Simulation summary

When rocksalt LiF is calculated with PET-MAD-S 1.6 (machine-learned potential), the directionally averaged lattice thermal conductivity κ_L at 300 K is 14.05 W/mK and the orientation-averaged phonon thermal conductivity at 300 K for isotopically pure material is 14.14 W/mK. Experiment gives it a thermal conductivity of 11 W/(m K).
When orthorhombic RhRuYB2 [Fdd2] is calculated with DFT-PBE, the ρ_calc is 7.25 g/cm^3, the E_compound − E_competing phases is 8 meV atom⁻¹, the crystal binding energy relative to isolated atoms is 6.48 eV per atom and the DOS at E_F is 0.27 per eV per atom.
We ran DFT (r2SCAN) on trigonal CeLi2N2 [P-3m1] and found that its ρ_calc is 5.02 g/cm^3 and its crystal binding energy relative to isolated atoms is 4.46 eV per atom.
We ran DFT-PBE on Sr3Lu2O5Br2 [I4/mmm] and found that its enthalpy of formation is -2.88 eV per atom.
When tetragonal TmLiO2 [I4_1/amd] is calculated with DFT (r2SCAN), the enthalpy of formation is -3.26 eV per atom.
We ran rev-vdW-DF2 on HgAs2 [C2/m] and found that its ρ_calc is 7.83 g/cm^3 and its DOS at E_F is 0.20 per eV per atom.
We ran DFT (r2SCAN) on rhombohedral NbLi4S2Cl3 [R3m] and found that its electronic contribution to the dielectric constant from r2SCAN is 6.45.
When tetragonal ZnLi2SiO4 [I-4] is calculated with DFT (r2SCAN), the electronic contribution to the dielectric constant from r2SCAN is 2.86.
When monoclinic Sb2OS2 [C2] is calculated with r²SCAN+rVV10, the ρ_calc is 4.82 g/cm^3, the E_compound − E_competing phases is 241 meV atom⁻¹ and the crystal binding energy relative to isolated atoms is 3.38 eV per atom. Experiment gives Sb2OS2 (kermesite, P-1) a density of 4.68 g/cm³ (specific gravity).
When orthorhombic CdMgGeSe4 [Pnma] is calculated with DFT (r2SCAN), the calculated energy band gap is 1.52 eV.
When trigonal Be3Ni4Si3 [P3m1] is calculated with DFT (r2SCAN), the enthalpy of formation is -0.45 eV per atom.
When B1 YS is calculated with DFT (r2SCAN), the atomic volume is 21.1 Å³/atom. When it is measured, the volume is 20.65 Å³/atom (diffraction).
When orthorhombic NiTiAs [Pnma] is calculated with r²SCAN+rVV10, the atomic volume is 13.5 Å³/atom.
We ran r²SCAN with spin-orbit coupling on tetragonal InPbBSe4 [I-4] and found that its CB-edge spin splitting Δ_c from r2SCAN is 835 meV, its r2SCAN share of the spin texture along one axis near the VBM is 75 %, its VB-edge spin splitting Δ_v from r2SCAN is 11 meV, its valence-band-edge Rashba constant calculated with r²SCAN is 0.26 eV Å and its valence-band-edge valley splitting calculated with r²SCAN is 0.000 meV.
We ran DFT (r2SCAN) on tetragonal CdCaSr [P4/mbm] and found that its net magnetic moment μ is 0.00 Bohr magnetons per atom.
When monoclinic AgLi3C4 [C2/m] is calculated with DFT (r2SCAN), the atomic volume is 14.1 Å³/atom.
When monoclinic NbBe2N3 [Cc] is calculated with DFT (r2SCAN), the E_compound − E_competing phases is 20 meV atom⁻¹.
When K3CoO4 [I-42m] is calculated with r²SCAN+U, the atomic volume is 18.0 Å³/atom.
When Fe substituting for Pd (Fe_{Pd}) in tetragonal Ni5PtPd2 [P4/mmm] (dopant: Fe, 25%) is calculated with DFT-PBEsol, the mean density of states in a window of roughly ±0.4 eV centred on E_F is 1.320 states/eV per atom, the spin polarisation in the vicinity of the Fermi level is -51.47 %, the total spin magnetic moment of the cell is 10.96 μB and the maximum local spin moment is 2.874 μB.
When rhombohedral KO3Br [R3m] ((0001) plane strained biaxially by +1.2%) is calculated with DFT (LDA), the atomic volume is 15.3 Å³/atom. When unstrained KO3Br (R3m) is measured, the volume is 16.95 Å³/atom (diffraction).
We ran PET-OMat-S (machine-learned potential) on MgAgAs-type SnAuSc (at a pressure of 1.5 GPa) and found that its atomic volume is 22.6 Å³/atom. Measurements on SnAuSc (F-43m) at ambient pressure find a volume of 22.04 Å³/atom (diffraction).
We ran DFT (r2SCAN) on orthorhombic PdFeF5 [Pnna] and found that its ρ_calc is 4.81 g/cm^3, its E_compound − E_competing phases is 37 meV atom⁻¹ and its crystal binding energy relative to isolated atoms is 3.95 eV per atom.
When orthorhombic Pb2NaSe3 [Immm] is calculated with DFT (r2SCAN), the enthalpy of formation is -0.75 eV per atom.
We ran PET-OMat-S+D3(BJ) (machine-learned potential) on a two-dimensional crystal of monoclinic InBi2SbTe3Se3 [Cm] (1L) and found that its energy of cleavage is 0.40 J/m^2.
When W3Ta2 [R-3m] is calculated with optB86b-vdW, the calculated energy band gap is 0.00 eV.
We ran DFT (r2SCAN) on hexagonal ReGdH9 [P-6m2] and found that its ρ_calc is 7.01 g/cm^3, its E_compound − E_competing phases is 44 meV atom⁻¹, its crystal binding energy relative to isolated atoms is 3.16 eV per atom and its DOS at E_F is 0.06 per eV per atom.
When monoclinic V2O5 [C2] is calculated with r²SCAN+rVV10, the atomic volume is 11.5 Å³/atom. As measured, V2O5 (Pmmn) has a volume of 12.91 Å³/atom (diffraction).
When trigonal CrSiSe3 [P312] is calculated with r²SCAN+rVV10, the largest atomic magnetic moment is 3.08 μB, the saturation magnetization is 0.33 T, the magnitude of the spin polarisation of the Fermi-level density of states is 87 % and the energy gain of the FM state over the most stable alternative spin configuration is 20 meV per magnetic atom.
We ran hybrid DFT (HSE06) on monoclinic LaCl2F [C2/c] and found that its calculated smallest valence-to-conduction band separation at the same k-point is 6.53 eV.
We ran DFT (LDA) on MgPb3Se4 [Pm-3m] and found that its transverse acoustic velocity v_T in polycrystalline form is 2.061 km s⁻¹ and its Debye temperature Θ_D from the average sound velocity is 230.6 K.
We ran DFT-PBEsol on tetragonal Al5NbTi2 [P4/mmm] and found that its ρ_calc is 4.265 g/cm^3, its mean NN distance is 2.763 Å, its lattice parameter along the a axis is 3.908 Å, its unit-cell edge length c is 8.249 Å and its ⟨d_NN⟩ (Nb site, 12-fold coordination) is 2.811 Å.
When α-AlF3 (at a pressure of 10 GPa) is calculated with DFT (LDA), the atomic volume is 8.8 Å³/atom. In experiments on AlF3 (R-3c) at ambient pressure, the volume is 10.90 Å³/atom (diffraction).